r2SCAN run on zinc sulfide (ZnS) (R3m) (remark: without LO-TO splitting) finished: top zone-centre optical mode = 340 1/cm [observed: ZnS (F-43m): highest zone-centre phonon = 277 cm⁻¹ (Raman scattering at room temperature)]
r2SCAN run on scandium zirconium fluoride (ScZr3F15) (R-3c), at 300 K finished: κ_L along a = 2.8 W/m·K, κ_ph ∥ b = 2.8 W/m·K, lattice part of the thermal conductivity along c = 4.1 W/m·K
r²SCAN+rVV10 run on CH6N8O5 (P21/m) finished: hole effective mass along b = 11 m_e, hole effective mass at 14° from [101] = 45 m_e
r2SCAN run on indium arsenide (001)/indium interface finished: interface energy E_int = 0.43 J/m^2